Q: What does DFT (r2SCAN) give for Sr2FeN2 [I4/mmm]?
A: The volume is 18.6 Å3/atom.

Task: estimate the r²SCAN+rVV10 result for the (10-11) surface of LaRh3B2 [P6/mmm].
Answer: specific surface energy 1.80 J/m^2

Task: estimate the DFT (r2SCAN) result for elpasolite Cs2NaLaF6 [No. 225].
Answer: ρ 4.54 g/cm³, ΔE vs. competing phases 16 meV atom⁻¹ and cohesive energy of the solid 4.70 eV/atom

Task: estimate the DFT (r2SCAN) result for RbCaCl$_{3}$ [Cmcm].
Answer: net spin moment 0.00 Bohr magnetons per atom

Q: What does r²SCAN+rVV10 give for Cs$_{2}$InSnBr$_{6}$ [P4/mmm]?
A: The formation enthalpy is -1.37 eV/atom.

Q: What does PET-MAD-S 1.6 (machine-learned potential) give for hexagonal Li$_{3}$Sb?
A: The volume is 19.6 Å3/atom.
As measured, it has a volume of 19.88 Å³/atom (diffraction).

Task: estimate the DFT (r2SCAN) result for Rb$_{4}$Cu$_{5}$O$_{10}$ [C2/m].
Answer: max. atomic moment 0.09 μB, magnetic polarization J 0.04 T, unsigned degree of spin polarisation at E$_{F}$ 98 % and energy gain of the FM state over the most stable alternative spin configuration 8 meV per magnetic atom

Q: What does DFT (r2SCAN) give for MnCr$_{2}$S$_{4}$ [Imma]?
A: The ρ is 3.89 g/cm³, the cohesive energy of the solid is 4.19 eV/atom and the density of states at the Fermi level is 0.009 per eV per atom.